Computed values

At the HSE level, a Mg atom occupying a Cu lattice site (MgCu) in Cu1 Ga1 S1 Se1 in I2_12_12_1 shows a (+/0) level relative to the valence band maximum of 1.72 eV and a (+/0) level's depth below the conduction band minimum of 0.02 eV.
According to r²SCAN, Mn3Pd5 in Cmmm (at 600 K) has a median heat-carrier MFP of 5.9 nm, a median vg (heat carriers) of 2.4 km/s and a median τph (heat carriers) of 2.3 ps.
At the r²SCAN level, Ba3 O7 Ru2 in I4/mmm shows a mean atomic volume of 14.4 Å³/atom.
At the HISS level, Hf1 S2 Se4 Zr2 in P3m1 (constrained to the Zr2PtS2Se4 lattice) shows a calculated minimum direct band gap of 2.057 eV.
At the r²SCAN level, As1 B3 La4 Rh12 in Im-3m shows an unscreened plasma energy of the conduction electrons of 3.03 eV, an energy of the lowest plasmon mode of 12.50 eV, a solar absorptance of an opaque sample of 49 %, a visible light transmittance of a 10 nm film of 22 % and an absorptive part ε2 of the interband dielectric function averaged from 800 to 2500 nm of 17.
According to r²SCAN+rVV10, C2H9BKN in P2_1/c has an electron m* at 8° relative to the a–b plane normal of 0.60 m₀, an electron effective mass along b of 0.71 m₀ and a me* at 8° from a of 1.8 m₀.
According to r²SCAN, ZrTi2Al2 in P4/mbm (remark: The state that began with all its spins parallel has moments of quite other sizes, and lies 37 meV per spin above this order in r2SCAN, which is far less than in the model. So its spins don't follow the model, and none of these values can be relied on) has an average spin moment per Ti atom including induced moments of 1.59 μB.
According to r²SCAN, Mg4NiZn3 in P4/mmm has a mean atomic volume of 16.3 Å³/atom.
At the r²SCAN level, Ba3PtO6 in C2/m shows a Bader partial charge averaged over Ba sites of 1.57 e, a Bader partial charge averaged over Pt sites of 1.99 e and a Bader partial charge averaged over O sites of -1.12 e.
According to r²SCAN, Ba1 O8 Si1 V2 in P-3 has a principal EFG component Vzz at the Ba site of -8.59 ×10²¹ V/m², an EFG asymmetry parameter η at the Ba site of 0.00, an unsigned quadrupole coupling constant (QCC) of Ba of 49.0 MHz, a highest NQR transition frequency for Ba of 24.5 MHz, a principal EFG component Vzz at the V site of 1.21 ×10²¹ V/m² and an EFG asymmetry parameter η at the V site of 0.00.
At the r²SCAN+rVV10 shifted to the HSE06 gap level, Br2 Cd1 S3 Sb2 in C2/m shows a n(589 nm) at 9° from c of 2.65, a refractive index at 589 nm nearly normal to the bc plane of 3.37 and a b-axis refractive index at 589 nm of 3.41.
At the r²SCAN+D3(BJ) level, F2 Xe1 in I4/mmm shows a lowest zone-center optical phonon frequency (negative if imaginary) of 116.6 cm^-1.
At the r²SCAN level, the Ga 2p core level of L10 MnGa in P4/mmm (reference: gallium, in space group 64) shows a binding energy with respect to EF of 1116.31 eV, a core-level ΔEb of -0.09 eV, an initial-state shift of -0.16 eV and a final-state part of the XPS binding energy shift of 0.07 eV.
At the r²SCAN level, AgIn31S32 in Cm shows an incompressibility of 28 GPa.
At the r²SCAN level, Cd1 Na1 O4 V1 in Cmcm shows a pressure coefficient of the band gap dE_g/dP of 18.5 meV/GPa, a calculated dE_g/d ln V of -1.06 eV, a calculated direct-gap volume deformation potential aV of -1.45 eV and a K of 57.1 GPa.
At the HSE06+BSE level, B2 CaO (at a pressure of 4 GPa) shows an electron–hole binding energy of the lowest direct excitonic state of 0.372 eV, an energy of the lowest optically active exciton of 4.435 eV and a RI at 589 nm (incl. excitons) of 2.159. Experiment gives CaO (lime, Fm-3m) at ambient pressure a refractive index of 1.838 (at 589 nm).
According to r²SCAN, Cu6ZnGe in P-6m2 has a C11 of 212 GPa, a C12 of 134 GPa, a C13 of 95.8 GPa, a C33 of 255 GPa and a C44 of 44.8 GPa.
At the r²SCAN level, CaIn3Sn2 in Cmmm shows a closest In–Sn contact distance of 3.22 angstrom and a closest Ca–In contact distance of 3.33 angstrom.
According to HSE, VOF in Pnma has a calculated electronic band gap of 3.05 eV.
According to HSE, Co1 Hf1 Ni1 Si3 in R3m has a single-crystal elastic constant C33 of 271.9 GPa, a single-crystal elastic constant C44 of 57.22 GPa, a polycrystalline Poisson's ratio ν (Hill average) of 0.327, a polycrystalline P-wave velocity of 5.963 km/s, a S-wave velocity of the polycrystalline material of 3.022 km/s and an elastic-constant Debye temperature TD of 414.9 K.
At the r²SCAN level, Y2Rh3PdGe4 in P-4m2 shows a L* value of 75, a color coordinate a* of 6, a CIELAB b* (+ yellow, − blue) of 8 and a CIELAB chroma of 10.
According to r²SCAN+D4, ordered Hg0.4Mg0.6S0.8Se0.2 in R3m has a direction-averaged hole mass mh (harmonic mean) of 0.318 m₀.
At the r²SCAN shifted to the HSE06 gap + SOC level, As1 F5 Pb1 in P1 shows a refractive index n (λ → ∞) of 1.75, an electronic dielectric constant of 3.05, an optical constant n at 589 nm of 1.78, a birefringence Δn at long wavelengths of 0.070, a birefringence (λ = 589 nm) of 0.078 and an Abbe number of 35.
At the r²SCAN level, B2 MgAg in Pm-3m shows a mean atomic volume of 17.9 Å³/atom. In the lab, it shows a volume of 17.64 Å³/atom (diffraction).
According to r²SCAN with HSE06 band edges, a N atom occupying an O lattice site (NO) in ZnGeO3 ilmenite has a ZPL (h⁺ capture at q = -1) of 2.39 eV, a Franck–Condon relaxation energy on hole trapping by the -1 charge state of 0.93 eV, an average vibrational quantum for hole capture by a center of charge -1 of 53 meV, a S (Huang–Rhys, lower bound) for h⁺ capture at q = -1 of 17.6, a classical energy barrier for hole capture by multiphonon emission at charge -1 of 0.57 eV and an emission maximum assuming radiative hole capture by a center of charge -1 of 1.46 eV.
According to r²SCAN+rVV10, Al1 Cu1 Se4 Sn1 in I-4 has a ΔHf of -0.60 eV atom⁻¹.
According to r²SCAN, Au2 F7 K1 in C2/c has a calculated direct gap Eg^dir of 2.47 eV and a bandgap calculated with spin–orbit coupling (SOC) of 2.33 eV.
According to Boltzmann equation in r²SCAN, with P's mass set to 74.9, ZnSiAsP in Cc (temperature: 300, mass of: P, mass: 74.9) has a Tr(κph)/3 at T = 300 K from the phonon Boltzmann equation at the r2SCAN level, with one atomic species assigned a different mass of 24.12 W/mK, a largest eigenvalue of κ_lat (r2SCAN, phonon BTE, T = 300 K, one element's mass altered) of 24.70 W/mK, a lattice thermal conductivity along the least conductive direction at 300 K (BTE, r2SCAN, one element's atomic mass modified) of 23.63 W/mK, a κ_lat anisotropy ratio (max/min) at 300 K from the r2SCAN phonon BTE with mass substitution on a single element of 1.05, a direction-averaged κL at 300 K without isotope scattering (r2SCAN phonon BTE, modified atomic mass for one element) of 25.08 W/mK and a r²SCAN BTE mode-averaged phonon linewidth normalized by frequency at 300 K with mass substitution on one element of 0.46 %.
According to r²SCAN, amorphous B14Fe73Sc13 (remark: a learned potential made the glass) has a material density of 6.46 g/cc.
At the r²SCAN+rVV10 level, Au1 Ba1 Bi2 Ir1 in P2_1/m shows an unscreened plasma energy of the conduction electrons of 3.93 eV, a lowest bare plasma energy over all polarisations of 2.97 eV, an energy of the lowest plasmon mode of 11.15 eV, a Q_LSP (−ε′/ε″) at 633 nm of 0.04, a solar absorptance of an opaque sample of 47 % and a visible light transmittance of a 10 nm film of 32 %.
According to r²SCAN, the (111) surface of Co5PtS8 in F-43m (ending in half a plane of Co over Co and 3 S) has an E_vac − EF of 4.84 eV.
According to r²SCAN, TaNb2As5 in Cmc21 has a density of electronic states g(E) within roughly 0.4 eV on either side of the Fermi level of 0.526 states/eV per atom.